First-principles data

At the r2SCAN meta-GGA level, Mn₂Ir₂Al intermetallic in P4/mmm (remark: the magnetic order is undecided) shows a maximum on-site magnetic moment of 3.89 μB, a μ0M of 0.04 T, an abs(P(EF)) of 19 % and an energy of the lowest non-ferromagnetic order relative to the ferromagnetic state of -195 meV per magnetic atom.

At the DFT (PBEsol) level, B₂AlP₂As in P3m1 shows a softest optical mode frequency at q = 0 (negative if unstable) of 74.90 cm⁻¹.

According to DFT (PBEsol), CaCu5-type GdCo₅ has a density of states within about 0.4 eV of the Fermi energy of 1.501 states/eV per atom, a spin polarisation of the electronic states near the Fermi level of -64.66 % and a maximum site-projected spin moment of 6.649 μB.

At the r2SCAN meta-GGA level, Lu₂ZnO₂I₄ in P-4m2 shows a highest Γ-point phonon frequency without LO–TO splitting of 518 cm⁻¹, a phonon frequency ω of the strongest Raman-active mode with 120 < ω < 400 cm⁻¹ of 122 cm⁻¹, a Raman scattering efficiency of the strongest peak in the 120–400 cm⁻¹ range of 338.2 10⁻⁹ per cm and steradian, a differential Raman cross-section per unit volume summed over all non-LO lines between 120 and 400 cm⁻¹ of 367.8 10⁻⁹ per cm and steradian and an integrated intensity of the strongest Raman peak between 120 and 400 cm⁻¹ relative to the whole spectrum of 59 %.

According to r2SCAN meta-GGA, the rubidium technetium iodide Rb₂TcI₆ in Fm-3m has a V/N of 41.7 Å³/atom.

According to DFT (PBEsol), SiGe in P-6m2 has a V/N of 21.2 Å³/atom.

At the vdW-DF3-opt2 level, SnSb₂Te₄ in R-3m shows a mass per unit volume of 6.41 g/cc and a formation energy ΔEcp relative to the most competing phases of -1 meV/atom. Measurements on it find a density of 6.493 g/cm³ (trigonal, calculated from lattice parameters).

According to r2SCAN meta-GGA, NiAs-type ScTe in P63/mmc (remark: without LO-TO splitting) has an ω_max(Γ) of 207 cm⁻¹.

At the PBE+D3(BJ) level, Ag (metallic silver) in Fm-3m (-3% biaxial strain in the (001) plane) shows a computed E_gap of 0.00 eV. Measurements on unstrained Ag (Fm-3m) find a band gap of 0 eV (a metal, no gap).

According to DFT (PBE), Li₂(N₃)Br in Ibam has a formation energy of -0.59 eV/atom.

According to r2SCAN+rVV10, CsSnSbSe3 in R3m has a net magnetization of 0.00 μB per atom.

At the r2SCAN+U level, the praseodymium cobalt iridium oxide Pr₄CoIr₃O₁₄ in R-3m (no spin) shows a mass per unit volume of 8.47 g/cc and a density of states at the Fermi level of 0.475 per eV per atom.

At the r2SCAN meta-GGA level, BaAuGa intermetallic in P-6m2 shows a maximum on-site magnetic moment of 0.10 μB, a μ0M of 0.00 T, an abs(P(EF)) of 0.0 % and an energy of the lowest non-ferromagnetic order relative to the ferromagnetic state of -15.8 meV per magnetic atom.

According to VASP (PBEsol with hybrid band edges), GaSe:Zn ([Zn] = 10^17.6 cm⁻³, growth temperature 350 °C, anion share 0.75) has a log₁₀ of the valence-band hole concentration in cm⁻³ of 14.99 and a dopant chemical potential relative to saturation of 0.455 eV.

According to DFT (PBEsol), fluorite-type strontium dichloride in Fm-3m (+0.5% biaxial strain in the (110) plane) has a mass per unit volume of 3.170 g/cc, a mean nearest-neighbour distance of 2.992 Å, a shortest center-to-vertex distance in the Cl coordination polyhedron of 2.992 Å, a longest Cl bond length in the first coordination shell of 3.005 Å and an ε⊥ (normal to the (110) plane) of -0.509 %. Measurements on unstrained SrCl2 (Fm-3m) find a density of 3.094 g/cm³.

According to DFT (PBEsol), hcp Cd in P63/mmc (at 2 GPa) has a softest optical mode frequency at q = 0 (negative if unstable) of 41.11 cm⁻¹.

According to DFT (PBEsol), Ra₂AuTl intermetallic in Pmma has a formation energy of -0.45 eV/atom.

At the r2SCAN meta-GGA level, the potassium manganese tungsten fluoride KMnWF₆ in R3 shows a magnetization μ_0M (r2SCAN) of 0.16 T.

At the DFT (PBE) level, substitutional silver on the calcium site in calcium magnesium fluoride CaMgF₄ in P4/mmm (1 in 4) shows a net magnetic moment of the simulation cell (spin only) of 1 μB and a maximum site-projected spin moment of 0.565 μB.

According to GW (G0W0@PBE), zinc-blende ZnSe in F-43m (at 2 GPa) has a computed E_gap of 2.53 eV. Experimentally, ZnSe (F-43m) at ambient pressure has a band gap of 2.7 eV (bulk).

According to HSE06 hybrid DFT, the lutetium gold oxide LuAuO₂ in R-3m has a computed Eg^dir of 3.54 eV, a computed band gap including spin-orbit coupling of 3.25 eV, a mass per unit volume of 10.62 g/cc and a formation energy ΔEcp relative to the most competing phases of 31 meV/atom.

At the DFT (PBEsol) level, TaCo2Al in P4/mmm shows a softest optical mode frequency at q = 0 (negative if unstable) of 144.7 cm⁻¹, a ρph(300 K) in the ab plane of 20.58 μΩ-cm, a phonon-induced electrical resistivity in the c direction at 300 K of 12.53 μΩ-cm and a conduction-electron mean free path at 300 K of 7.803 nm.

At the DFT (PBEsol) level, α-molybdenum diboride in P6/mmm shows a compression modulus of 321 GPa. Experiment gives it a bulk modulus of 317 GPa (powder, synchrotron XRD in a diamond anvil cell to 32.1 GPa).

At the the Bethe-Salpeter equation (on r2SCAN's bands) level, the cesium thallium bismuth fluoride Cs₂TlBiF₆ in I4/m shows an Eb^BSE (lowest singlet exciton) of 0.615 eV, an energy separation from S1 to the first bright excitonic state of 0.000 meV, a total oscillator strength of the first bright excitonic transition of 1.66 per nm³, a lowest bright exciton oscillator strength for optimally polarised light of 5.0 per nm³ and an exciton singlet–triplet splitting of 504.6 meV.